Simulation summary

According to DFT (r2SCAN), Zr₂IrCu [Pmc2₁, #26] has an interband ε2 (3 eV) of 17 and an interband ε2 (5 eV) of 10. According to r²SCAN+rVV10, La₅AuS₄ [C2/m, #12] has a unscreened plasma energy of free electrons of 2.48 eV, a least unscreened plasma energy over polarisations of 1.93 eV, a lowest plasmon of 11.90 eV, a plasmonic quality −ε1/ε2 at 633 nm of 0.88, a sunlight absorbed by an opaque piece of 48 % and a daylight through a 10 nm film of 71 %. According to r²SCAN+U, scaled to measurement, Ag2ZnBr4 [Fd-3m] has an energy of Mn²⁺'s emission from r2SCAN+U of 2.46 eV. At the r²SCAN with spin–orbit coupling level, holes in Dy₂B₄C [Immm, #71] (remark: The undoped crystal's own electrons and holes change the coefficient by 10 μV/K or more up to 10²¹ per cm³ at 300 K, up to 10²¹ at 600 K and up to 10²¹ at 900 K, and the second set's often at heavier doping and lower temperature too. Those values, of which some even have their sign reversed, hang on the overlap, and on giving electrons and holes the same relaxation time. r2SCAN can close a real gap) shows a Seebeck coefficient at 900 K (doping 1e+18 per cm³) of -9 μV/K, a Seebeck coefficient at 900 K (doping 1e+19 per cm³) of -9 μV/K, a Seebeck coefficient at 900 K (doping 1e+20 per cm³) of -9 μV/K and a Seebeck coefficient at 900 K (doping 1e+21 per cm³) of -11 μV/K. At the DFT (r2SCAN) level, Y₂RhPd [P4/mmm, #123] shows a resistivity times mean free path along worst axis of 14.6 ×10⁻¹⁶ Ω m². According to DFT (r2SCAN), Ta₅Nb₄Au₂ [P1̄, #2] has a nearest neighbours (Ta–Nb) of 2.76 Å and a nearest neighbours (Au–Au) of 2.82 Å. According to DFT (r2SCAN), Sc₃FeIn [Pm3̄m, #221] (remark: without LO-TO splitting) has a top optical phonon of 249 cm-1. According to revPBE, LiZnPO4 [Cc] has a volume of 13.0 Å³/atom. Experiment gives it a volume of 12.02 Å³/atom (diffraction).